DFT results

the RPA on the volume (on PBEsol's orbitals) run on TlI (space group Fm-3m) finished: volume in the random-phase approximation = 42.76 Å³/atom; vs lab value: TlI (Pm-3m): volume 36.99 Å³/atom (diffraction)
the RPA on the volume (on PBEsol's orbitals) run on InKI₄ (space group I4̄2m) finished: volume in the random-phase approximation = 46.56 Å³/atom
the RPA on the volume (on PBEsol's orbitals) run on InKTe₂ (space group I4/mcm) finished: volume in the random-phase approximation = 33.74 Å³/atom; vs lab value: volume 33.53 Å³/atom (diffraction)
the RPA on the volume (on PBEsol's orbitals) run on CaRbSb (space group P4/nmm) finished: volume in the random-phase approximation = 39.92 Å³/atom
the RPA on the volume (on PBEsol's orbitals) run on Li₃BO₃ (space group P1̄) finished: volume in the random-phase approximation = 9.33 Å³/atom; vs lab value: Li3BO3 (P21/c): volume 8.74 Å³/atom (diffraction)
the RPA on the volume (on PBEsol's orbitals) run on BaLi₂Te₂ (space group I4/mmm) finished: volume in the random-phase approximation = 27.98 Å³/atom
the RPA on the volume (on PBEsol's orbitals) run on HgCs₄Sb₂ (space group R3̄m) finished: volume in the random-phase approximation = 53.09 Å³/atom
the RPA on the volume (on PBEsol's orbitals) run on AlMgNa₂F₇ weberite finished: volume in the random-phase approximation = 11.79 Å³/atom; vs lab value: volume 11.67 Å³/atom (133 K, diffraction)
the RPA on the volume (on PBEsol's orbitals) run on BaSe (space group P6₃/mmc) finished: volume in the random-phase approximation = 43.84 Å³/atom; vs lab value: BaSe (Fm-3m): volume 35.94 Å³/atom (diffraction)
the RPA on the volume (on PBEsol's orbitals) run on Be₂MgP₂ (space group P3̄m1) finished: volume in the random-phase approximation = 14.17 Å³/atom
the RPA on the volume (on PBEsol's orbitals) run on Ti₆Li₂O₁₃ (space group C2/m) finished: volume in the random-phase approximation = 12.48 Å³/atom; vs lab value: volume 12.32 Å³/atom (diffraction)
the RPA on the volume (on PBEsol's orbitals) run on Na2TiO3 (space group C2/c) finished: volume in the random-phase approximation = 13.44 Å³/atom
the RPA on the volume (on PBEsol's orbitals) run on NaBe4SbO7 (space group F-43m) finished: volume in the random-phase approximation = 8.74 Å³/atom; vs lab value: NaBe4SbO7 (P63mc): volume 8.89 Å³/atom (diffraction)
the RPA on the volume (on PBEsol's orbitals) run on wurtzite ZnSe finished: volume in the random-phase approximation = 22.85 Å³/atom; vs lab value: volume 22.39 Å³/atom (diffraction)
the RPA on the volume (on PBEsol's orbitals) run on PtCs₆S₂ (space group P6̄2m) finished: volume in the random-phase approximation = 39.43 Å³/atom